DFT results

aluminum tetraoxycarbide (Cmc2$_{1}$, orthorhombic), 1s core orbital of carbon by hybrid DFT (HSE06) -> core-level binding energy referenced to the VBM 278.86 eV
defect stannite zinc gallium selenide by hybrid DFT (HSE06) -> computed energy band gap 2.1 eV [measured: band gap 2.32 eV (defective stannite, single crystal, 298 K, optical absorption)]
UAu$_{2}$ intermetallic (P6/mmm, hexagonal) by DFT (r2SCAN) -> V/N 21 Å³ per atom [measured: volume 20.31 Å³/atom (diffraction)]
Sc$_{3}$GeSe$_{2}$ (Immm, orthorhombic) by r2SCAN-L -> V/N 21 Å³ per atom
Ba$_{2}$CaTeO$_{6}$ (Fm$\bar{3}$m, cubic), calcium-on-barium antisite ($\mathrm{Ca_{Ba}}$) by r2SCAN with HSE06 band edges -> no. of unpaired electrons for defect charge +1 1, no. of unpaired electrons for defect charge 0 0.00, no. of unpaired electrons for defect charge -2 0.00
barium dysprosium selenide BaDy$_{2}$Se$_{4}$ (Pnma, orthorhombic) by r2SCAN+rVV10 -> average Bader volume of Ba 26.6 Å³, average Bader volume of Dy 16.5 Å³, average Bader volume of Se 35.0 Å³
Ge3Sb4 (Pm) by r2SCAN+rVV10 -> theoretical density 6.02 g/cm³, energy relative to the most stable decomposition products 40 meV per atom, cohesive energy 3.30 eV atom⁻¹, density of states at the Fermi level 0.11 per eV per atom
yttrium aluminum germanide Y$_{2}$AlGe$_{2}$ (Immm, orthorhombic) by DFT (r2SCAN) -> reflectance at 450 nm 49 %, reflectance at 550 nm 50 %, reflectance at 633 nm 51 %, reflectance at 650 nm 51 %